Table 3. First ionisation energy of some elements
Element	IE (eV)
Te	9.01
Cf	6.28
Pt	8.96
Ho	6.02
Fe	7.90
Bi	7.29
Dy	5.94
Pb	7.42
Gd	6.15
Co	7.88